[PET-OMat-S (machine-learned potential)] Li3CuCl4 (space group R3m): lowest optical phonon at the zone centre (negative if imaginary) = 35.75 cm⁻¹
[r²SCAN+U+rVV10] 1T-chromium ditelluride (space group P3̄m1): largest atomic moment = 3.27 μB, magnetisation = 0.00 T, size of the spin polarisation at Fermi level = 0.00 %, lead of parallel spins over the best other order = -21 meV per magnetic atom; vs measured: saturation moment per atom = 0.7 μB (magnetisation)